Simulation summary

## ZrIBr₂ (Ama2)
r2SCAN+rVV10 shifted to the HSE06 gap results
refractive index at 589 nm (along a): 0.30
refractive index at 589 nm (along b): 2.16
refractive index at 589 nm (along c): 2.22

## Ta₂NiS₅ (Cmcm), hole-type charge carriers
r2SCAN + SOC results
remark: The undoped crystal's own electrons and holes change the coefficient by 10 μV/K or more up to 10²⁰ per cm³ at 300 K, up to 10²⁰ at 600 K and up to 10²¹ at 900 K, and the second set's often at heavier doping and lower temperature too. Those values, of which some even have their sign reversed, hang on the gap, and on giving electrons and holes the same relaxation time. r2SCAN usually makes a gap too narrow. HSE06 gives these bands a gap of 0.46 eV
Seebeck coefficient at 600 K (doping 1e+18 per cm³): -12 μV/K
Seebeck coefficient at 600 K (doping 1e+19 per cm³): -9 μV/K
Seebeck coefficient at 600 K (doping 1e+20 per cm³): 17 μV/K

## GaSb/MgSTe (Te content 50%) heterojunction, (110) orientation, at the in-plane lattice constant of GaSb
HSE06 + SOC results
hole barrier from the first layer into the second: 1.671 eV
calculated first layer's gap: 0.593 eV
calculated second layer's gap: 2.733 eV

## C₈H₂₀AgBiI₅N (P1̄)
r2SCAN+rVV10 results
electron density of states mass: 4.8 m_e
effective density of conduction states at 300 K: 2.6e+20 per cm³
distance to the next conduction band: 0.00 eV
hole mass: 3.7 m_e
hole density of states mass: 4.0 m_e
effective density of valence states at 300 K: 2e+20 per cm³

## K₂NaBiBr₆ (P2₁/c)
r2SCAN+rVV10 shifted to the HSE06 gap results
onset of direct absorption at 1 per μm: 4.32 eV
calculated onset above band gap: 0.09 eV
onset of direct absorption at 10 per μm: 4.43 eV
direct absorption at 589 nm: 0.00 per μm
efficiency of an ideal solar cell 0.5 μm thick by direct absorption: 0.0 %

## NaPu₄O₁₂ (P1̄)
r2SCAN+U results
mean Bader charge (Na): 0.89 e
mean Bader charge (Pu): 2.69 e
mean Bader charge (O): -0.97 e

## Ag2Sc2PaS6 (C2/m)
HSE06 hybrid DFT results
calculated least direct gap: 1.66 eV

## P63/mmc V2AlC(0001) on Cmmm BiTi8O7(010)
r2SCAN+rVV10 results
work of separation: 3.49 J/m²
shortest distance across: 2.21 Å
contact potential: 1.61 eV

## SrCuCr₂O₈ (P1̄), 300 K
r2SCAN meta-GGA results
median speed (heat carriers along the worst direction): 1.1 km/s
median lifetime (heat carriers along the worst direction): 1.1 ps

## RbTl2VCl5 (Immm)
r2SCAN+U+rVV10 shifted to the HSE06 gap results
refractive index at long wavelengths: 1.88
electronic permittivity: 3.53
refractive index at 589 nm: 1.93
birefringence at long wavelengths: 0.071
birefringence at 589 nm: 0.083
Abbe number: 25

## ScAlN₂ (R3̄m)
DFT (PBEsol) results
remark: without LO-TO splitting
highest zone-center phonon frequency: 739 cm-1

## Ba2Ir2Si2B (C2/m), 193Ir Mössbauer spectrum
r2SCAN meta-GGA results
isomer shift against Ir metal (Ir): 1.15 mm/s

## ZnCm₂TiO₆ (P2₁/c)
r2SCAN meta-GGA results
volume: 12.0 Å³/atom

## CaO₂ (Immm)
r2SCAN meta-GGA results
electron density of states mass: 1.7 m_e
effective density of conduction states at 300 K: 5.8e+19 per cm³
distance to the next conduction band: 3.83 eV
hole mass: 1.3 m_e
hole density of states mass: 2.4 m_e
effective density of valence states at 300 K: 9.2e+19 per cm³

## SnGe₄Se₂Te₃(112̄0) slab (R3m), film thickness 8.3 Å
r2SCAN meta-GGA results
surface ionization energy: 4.82 eV

## YIn(PO4)2 (I-4m2), at 300 K
r2SCAN meta-GGA results
frequency below which heat is carried in 100 nm grains (50%): 93 cm-1
frequency below which heat is carried in 100 nm grains (90%): 233 cm-1

## Cu₂MgSiSe₂S₂ (C2)
r2SCAN meta-GGA results
calculated band gap: 1.68 eV

## La₈CoPd₂ (C2/m)
r2SCAN meta-GGA results
nearest neighbours (La–Co): 2.65 Å
nearest neighbours (La–Pd): 3.01 Å

## Ba₂Cu₃F₁₂ (P1̄)
r2SCAN meta-GGA results
energy above hull: 0.0 meV/atom
cohesive energy: 4.22 eV/atom
density: 5.16 g/cm³

## SnTaVS6 (P-31m)
rev-vdW-DF2 results
remark: not the ground state
density of states within about 0.4 eV of the Fermi level: 0.469 states/eV per atom
spin polarisation near the Fermi level: 41.36 %
largest spin moment on one atom: 0.705 μB
energy relative to the P312 order: 11.63 meV/atom

## Ag₂SO₄ (Fd3̄m)
r2SCAN meta-GGA results
electrons per atom (filled shells, Ag 4d): 9.9
band centre from the valence band top (filled shells, Ag 4d): -1.91 eV
electrons per atom (filled shells, S 3p): 1.2
band centre from the valence band top (filled shells, S 3p): -7.06 eV
electrons per atom (filled shells, O 2p): 4.9
band centre from the valence band top (filled shells, O 2p): -3.88 eV

## Pd₂Si₃ (P6₃/mmc)
PET-OMAD-S (machine-learned potential) results
shear modulus (Hill average): 37.73 GPa
Young's modulus (Hill average): 104.2 GPa
elastic constant C11: 185.8 GPa
elastic constant C12: 135.7 GPa
elastic constant C13: 109.2 GPa
elastic constant C33: 245.6 GPa

## NiAu₂F₈ (C2)
r2SCAN+U+rVV10 results
energy above hull: 48 meV/atom
density: 6.61 g/cm³
formation energy with spin-orbit coupling: -1.458 eV/atom

## Mn₂Ni (I4₁/amd)
r2SCAN meta-GGA results
interband ε2 (0.5 eV): 39
interband ε2 (0.75 eV): 32
interband ε2 (1 eV): 28
interband ε2 (1.25 eV): 27
interband ε2 (1.5 eV): 26
interband ε2 (2 eV): 32

## Sr₂IrSnN (P4/mmm)
r2SCAN meta-GGA results
volume: 24.0 Å³/atom

## Bi₂Cu₄S₅ (R3̄m)
r2SCAN meta-GGA results
states at the Fermi level per eV per atom of its element (Bi 6s): 0.011
states at the Fermi level per eV per atom of its element (Bi 6p): 0.22
states at the Fermi level per eV per atom of its element (Cu 3d): 0.40
states at the Fermi level per eV per atom of its element (S 3p): 0.36

## Hg₂Zn₃Te₅ (C2)
r2SCAN meta-GGA results
density: 6.60 g/cm³
energy above competing phases: 6 meV/atom
cohesive energy: 2.08 eV/atom

## SmRu₂P₂ (I4/mmm)
r2SCAN meta-GGA results
volume: 16.0 Å³/atom

## Co₂NiCuN (P4/mmm)
r2SCAN meta-GGA results
field gradient Vzz (N): 0.84 ×10²¹ V/m²
field gradient's asymmetry (N): 0.00
quadrupole coupling size (N): 0.417 MHz
highest NQR line (N): 0.313 MHz

## 6R-TaSe₂(0001) slab, outermost layer Se, subsurface Ta
r2SCAN+rVV10 results
work function: 5.49 eV
expt.: TaSe2 (P63/mmc): work function = 5.5 eV (film, 4 layers, in-situ ultraviolet photoemission)

## Ni₂Pd₄Zn (C2/m)
r2SCAN meta-GGA results
log moment slope with log volume: 0.45
hydrostatic bulk modulus: 174 GPa

## Ba₄Mg₃Ag (P4/mmm)
r2SCAN meta-GGA results
mean Bader basin volume (Ba): 35.0 Å³
mean Bader basin volume (Mg): 45.6 Å³
mean Bader basin volume (Ag): 42.0 Å³